Computed values

crystal	space group	functional	energy of formation [eV/atom]	expt.
Cr4WV3	P4/mmm	r²SCAN	0.05	-
Sn3PdSr2	Cm	GGA-PBEsol	-0.69	-
AlLaGe2	P-3m1	HSE	-0.63	-
C15 MgZn2	Fd-3m	r²SCAN	-0.16	MgZn2 (P63/mmc): formation enthalpy = -32.7 kJ/mol (298 K, tin solution calorimetry)
NiAs-type nickel(II) telluride	P63/mmc	r²SCAN	-0.15	formation enthalpy = -8.52 kcal/mol (NiAs type, 298 K)
Lu7SbSe7	F-43m	r²SCAN	-1.83	-
In3Al2P4N	R3m	GGA-PBEsol	-0.23	-
Al2CuAg	P63mc	MACE-MPA-0 (machine-learned potential)	-0.05	-